Simulation summary

ScAlN2 in R-3m, No. 166 by WC => hole effective mass (harmonic mean over directions) 0.485 m_e
sodium hexafluoroantimonate(V) in Fm-3m, No. 225, P = 3 GPa by DFT (PBEsol) => conduction-band effective mass 0.87 m_e
Mo2Ru5BeB2 in P4/mbm by r2SCAN meta-GGA => R(58.4 nm) from TDDFT 33.5 %, R(30.4 nm) from TDDFT 1.26 %, absorption length at 58.4 nm (TDDFT) 4.7 nm, absorption length at 30.4 nm (TDDFT) 12.0 nm
TiAl2 in Cmcm by EAM (force field) (remark: doubtful: it relaxed to a cell whose proportions differ from the given one's by over 8%) => V/N 17.2 Å³/atom; vs lab value: TiAl2 (Cmmm): volume 16.09 Å³/atom (diffraction)
Chevrel-phase YMo6Se8 by r2SCAN meta-GGA => E_f -0.84 eV atom⁻¹
KPb2SbTe4 in C2/m, No. 12 by r2SCAN+rVV10 => lowest optical phonon frequency 28 1/cm, max. Gamma-point phonon frequency (incl. LO/TO splitting) 157 1/cm
Ca3AgSi5 in P-62m by r2SCAN meta-GGA => V/N 21.0 Å³/atom
γ′-TaCo3 by DFT (PBEsol) => minimum optical phonon frequency ω_min at the Γ point (imaginary modes negative) 173.4 1/cm, dimensionless electron–phonon coupling λ_el-ph 0.180, electron mean free path at 300 K 9.835 nm
Sb4AsTe4Br in Cm, sheet, 2 layers by PBE+D3(BJ) => cleavage energy 0.44 J/m²
PdSeS in P2_1/c, No. 14 by r2SCAN meta-GGA => magnetic moment 0.00 μB/atom
CaMo3N6 in P6_3/mcm, No. 193 by r2SCAN+rVV10 => site magnetic moment (max.) 0.19 Bohr magnetons, saturation magnetization 0.15 T, absolute spin polarisation at the Fermi level 61 %, min(E_non-FM) − E_FM 6 meV per magnetic atom
CsMnCl4 in P4/mmm by r2SCAN+U => E_f -1.59 eV atom⁻¹
Be3MnAu3Ag in R3 by DFT (PBE) => calculated bandgap energy 0.00 eV
ScInN2 in R3m, No. 160 by DFT (PBEsol) (remark: without LO-TO splitting) => top zone-centre optical mode 587 1/cm
tetragonal palladium(II) fluoride by DFT (PBEsol) => electronic density of states near the Fermi level (within about 0.2 eV) 0.759 states/eV per atom
MnReBr6 in P-31m by r2SCAN+U => calculated smallest direct gap 1.72 eV
zirconium trifluoride in P4/n, No. 85 by r2SCAN, of the electrons alone, at long wavelengths => n 1.946, refractive index anisotropy (Δn) 0.608
beta1-NiZn by PET-OMat-S (machine-learned potential) => minimum optical phonon frequency ω_min at the Γ point (imaginary modes negative) 213.4 1/cm
HfCu2P2 in P-3m1, No. 164 by HSE06 hybrid DFT => calculated density 7.91 g/cm^3, signed distance to the hull of all other phases (positive above) -70 meV atom⁻¹
AgCu2Sb in F-43m, No. 216 by DFT (PBEsol) => minimum optical phonon frequency ω_min at the Γ point (imaginary modes negative) 62.51 1/cm
TlTbP2Se6 in P2_1, No. 4 by HSE06+D3 => calculated density 6.05 g/cm^3, signed distance to the hull of all other phases (positive above) -52 meV atom⁻¹
wurtzite zinc(II) oxide in P6_3mc, No. 186, P = 2.5 GPa by GW (G0W0 from PBE) => calculated bandgap energy 1.89 eV; vs lab value: ZnO (wurtzite, P63mc) at ambient pressure: band gap 3.44 eV (direct, low temperature)
CuNb2BS2 in P3m1, No. 156 by DFT (PBE) => magnetic moment 0.00 μB/atom
K2BaVAs2 in C2/m by r2SCAN meta-GGA => magnetic moment 0.50 μB/atom